## VCrNbC3 [C2]
HSE12s results
calculated electronic band gap: 0.00 eV

## SiP [P-3m1]
PBEsol+D3 results
remark: doubtful: the gap is so narrow that the bands may be crossed or inverted
calculated electronic band gap: 0.13 eV
measured: SiP (Cmc21): band gap = 1.71 eV

## Ag3LaO4 [Pm-3n]
hybrid DFT (HSE06) results
calculated electronic band gap: 0.00 eV

## double perovskite DyBa2SbO6
hybrid DFT (HSE06) results
remark: 4f levels left out
calculated electronic band gap: 5.64 eV
measured: band gap = 4.52 eV (UV-Vis reflectance)

## UKSe3 [Pnma]
r²SCAN+rVV10 results
calculated electronic band gap: 0.90 eV

## InB3Sb2As2 [Cm]
DFT (LDA) results
calculated electronic band gap: 0.00 eV

## ferroelectric TaLiO3
TPSS results
calculated electronic band gap: 3.86 eV
measured: band gap = 4.7 eV

## leucophanite (BeCaNaSi2O6F)
hybrid DFT (HSE06) results
calculated electronic band gap: 7.30 eV

## AlSc2YC [P4/mmm]
hybrid DFT (HSE06) results
calculated electronic band gap: 0.00 eV

## K3In2Br5 [I4/mmm], +1.12% shear strain between [110] and [001]
hybrid DFT (HSE06) results
calculated electronic band gap: 2.52 eV

## Pd9Fe2Hf [P4/mmm]
hybrid DFT (HSE06) results
calculated electronic band gap: 0.00 eV

## CdCa2O3 [Immm]
hybrid DFT (HSE06) results
calculated electronic band gap: 3.54 eV

## LiNaK2S2 [P-4m2]
DD-PBE0 results
calculated electronic band gap: 4.83 eV

## Cd3BAsO3 [P6_3/mmc]
hybrid DFT (HSE06) results
calculated electronic band gap: 0.00 eV

## Ga3InP2As2 [P3m1]
TASK results
calculated electronic band gap: 1.02 eV

## Gd2Si2O7 [C2/m], under biaxial strain of +0.75% in the (100) plane
DD-RSH-CAM results
calculated electronic band gap: 8.19 eV